1. zircon-type hafnium silicate, at 12 GPa: PBE atomic volume 10.6 Å³ per atom; vs experimental value: HfSiO4 (I41/amd) at ambient pressure: volume 10.73 Å³/atom (diffraction)
2. Cs2YAlF6 (Fm-3m): r²SCAN atomic volume 20.8 Å³ per atom
3. orthorhombic W2Ba4Na2O11 (Amm2): r²SCAN atomic volume 15.7 Å³ per atom
4. hexagonal ZnPdGd (P-62m): r²SCAN atomic volume 19.9 Å³ per atom
5. orthorhombic Zn7Ni5 (Pmmm): r²SCAN atomic volume 11.9 Å³ per atom
6. orthorhombic RuLuO4 (P2_12_12): r²SCAN atomic volume 12.0 Å³ per atom
7. tetragonal Ni2BaSb2 (I4/mmm): r2SCAN+rVV10 atomic volume 22.5 Å³ per atom
8. tetragonal thallium indium diselenide: PET-MAD-S 1.6 (machine-learned potential) atomic volume 28.9 Å³ per atom; vs experimental value: volume 27.90 Å³/atom (diffraction)
9. NbTeSe (P3m1): r2SCAN+rVV10 atomic volume 24.5 Å³ per atom
10. orthorhombic Mn2Ba2SbAsF2 (Pmma): r²SCAN atomic volume 23.4 Å³ per atom
11. TlAgMg2Te3 (P3m1): r²SCAN atomic volume 32.2 Å³ per atom
12. vacancy-ordered double perovskite rubidium hexachloroplatinate (Fm-3m): MACE-MPA-0 (machine-learned potential) atomic volume 30.9 Å³ per atom; vs experimental value: volume 26.82 Å³/atom (diffraction)
13. cubic AuRbO3 (Pm-3m), no spin: r²SCAN atomic volume 13.8 Å³ per atom
14. LiBaBi2Br (P4/nmm): r2SCAN+rVV10 atomic volume 30.6 Å³ per atom
15. cubic Hf4C3N (Pm-3m): PBEsol atomic volume 12.0 Å³ per atom
16. B1 potassium bromide: r²SCAN atomic volume 36.0 Å³ per atom; vs experimental value: volume 35.69 Å³/atom (diffraction)